Simulation summary

Crystal & Symmetry & System & Functional & Remark & Result & expt. \\
\hline
cubic Sr-Mg-Zn compound SrMg$_{22}$Zn$_{6}$ & Fm$\bar{3}$m & - & r2SCAN meta-GGA & - & states at the Fermi level 0.39 per eV per atom & - \\
trigonal PbAs$_{2}$O$_{6}$ & P$\bar{3}$1m & in the unit cell of PbV$_{2}$O$_{6}$ & r2SCAN0 & - & calculated band gap 4.36 eV & - \\
rhombohedral V-Mn-Fe compound V$_{6}$MnFe$_{3}$ & R$\bar{3}$m & - & r2SCAN meta-GGA & - & net moment 0.00 μB per atom & - \\
half-Heusler DyNiSb & - & based on the r2SCAN crystal structure & an optimally tuned hybrid & 4f levels left out & calculated band gap 0.48 eV & band gap = 0.13 eV (quoted experiment) \\
orthorhombic Be$_{2}$GeO$_{4}$ & Pnma & - & r2SCAN meta-GGA & - & energy of formation -2.40 eV per atom & - \\
triclinic CaNdNiTaO$_{6}$ & P$\bar{1}$ & - & r2SCAN+U, with HSE06's ε∞ & - & static permittivity 19.7 & - \\
orthorhombic Pb$_{3}$GeS$_{4}$ & Amm2 & - & DFT-LDA & - & mean electron mass 0.22 electron masses & - \\
monoclinic Ru$_{2}$O$_{5}$ (ruthenium oxide) & C2/c & (001)-oriented surface, O termination above O & r2SCAN meta-GGA & - & outer atoms move out from slab middle (O) 0.11 Å & - \\
In3Ga2P4Sb & R3m & - & PET-OMat-S (machine-learned potential) & - & volume 25.9 Å³ per atom & - \\
orthorhombic MgCd$_{2}$Zn$_{2}$S$_{5}$ (magnesium cadmium zinc sulfide) & Imm2 & - & GGA-PBEsol & without LO-TO splitting & top optical phonon 384 cm⁻¹ & - \\
orthorhombic perovskite calcium titanium trioxide & - & missing Ti atom & r2SCAN with HSE06 band edges & By its imaginary polar vibration the perfect crystal would distort at 0 K, and these numbers are for the undistorted form & transition level above valence band (+2/+1) 1.24 eV; transition level below conduction band (+2/+1) 2.69 eV; transition level above valence band (+1/0) 1.28 eV; transition level below conduction band (+1/0) 2.64 eV; transition level above valence band (0/-4) 1.47 eV; transition level below conduction band (0/-4) 2.46 eV & - \\
triclinic BiPd$_{2}$O$_{4}$ (bismuth palladium oxide) & P$\bar{1}$ & - & HSE06+SOC & - & undoped conductivity over relaxation time (best conducting, 300 K) 0.00079 ×10¹⁸ per Ω m s; undoped conductivity over relaxation time (best conducting, 600 K) 0.30 ×10¹⁸ per Ω m s; undoped conductivity over relaxation time (best conducting, 900 K) 2.6 ×10¹⁸ per Ω m s; undoped conductivity over relaxation time (second, 300 K) 0.00038 ×10¹⁸ per Ω m s; undoped conductivity over relaxation time (second, 600 K) 0.13 ×10¹⁸ per Ω m s; undoped conductivity over relaxation time (second, 900 K) 0.96 ×10¹⁸ per Ω m s & - \\
InNb(PO4)2 & C2/m & - & r2SCAN meta-GGA & - & mean Bader basin volume (In) 31.1 Å³; mean Bader basin volume (Nb) 8.8 Å³; mean Bader basin volume (P) 2.9 Å³; mean Bader basin volume (O) 16.7 Å³ & - \\
rhombohedral Sc-Rh-Cu-Zn compound Sc$_{4}$Rh$_{2}$CuZn & R$\bar{3}$m & - & r2SCAN meta-GGA & - & mean Bader charge (Sc) 1.53 e; mean Bader charge (Rh) -2.04 e; mean Bader charge (Cu) -1.12 e; mean Bader charge (Zn) -0.94 e & - \\
monoclinic C$_{10}$H$_{9}$Br$_{4}$N$_{3}$Pt & P2$_{1}$/m & - & r2SCAN+rVV10 & - & hole mass (along b) 0.85 m_e; hole mass (at 7° from a) 9.3 m_e; hole mass (at 7° from the normal to the ab plane) 16 m_e & - \\
orthorhombic Nd$_{4}$GeO$_{8}$ & Pnma & - & r2SCAN meta-GGA & - & volume 15.0 Å³ per atom & Nd4GeO8 (Pmc21): volume = 14.76 Å³/atom (diffraction) \\